Simulation summary

At the GGA-PBEsol level, K2PtF4Cl2 (I4/mmm) shows a cell volume per atom of 19.3 Å3/atom.

According to GGA-PBEsol, Cu3Zn (P63/mmc) has a cell volume per atom of 11.8 Å3/atom.

According to HSE, GeSbTe<sub>3</sub> (Pc) has a cell volume per atom of 38.2 Å3/atom.

According to r²SCAN, ScNi<sub>4</sub>Al<sub>8</sub> (I4/mmm) has a cell volume per atom of 13.8 Å3/atom.

At the PET-OMat-S (machine-learned potential) level, PuCd<sub>3</sub> (Pm-3m) (remark: not the ground state) shows a cell volume per atom of 25.9 Å3/atom.

At the PET-OMat-S (machine-learned potential) level, Cd<sub>3</sub>Se<sub>2</sub>Te (Pmm2) shows a cell volume per atom of 32.0 Å3/atom.

According to GGA-PBE, Zr5Ge3 (P63/mcm) has a cell volume per atom of 20.0 Å3/atom.

According to HSE, InGa6N7 (R3) has a cell volume per atom of 11.9 Å3/atom.

According to HSE, Ag<sub>2</sub>AlGaS<sub>3</sub>Te (P1) has a cell volume per atom of 23.6 Å3/atom.

At the r²SCAN level, Co<sub>2</sub>NiSi<sub>3</sub>P<sub>6</sub> (C2) shows a cell volume per atom of 16.5 Å3/atom.

According to GGA-PBEsol, KBiSSe (Cm) has a cell volume per atom of 28.1 Å3/atom.

According to r2SCAN+rVV10, Ni<sub>2</sub>Si (Pmmn) has a cell volume per atom of 10.7 Å3/atom. In experiments on Ni2Si (P63/mmc), the volume is 10.22 Å³/atom (diffraction).